Measured properties

Researchers measured Dy2Co7B3 (P6/mmm, Z = 2, diffraction) and found that its volume of the unit cell is 281.5 Å³, or 11.73 Å³ per atom.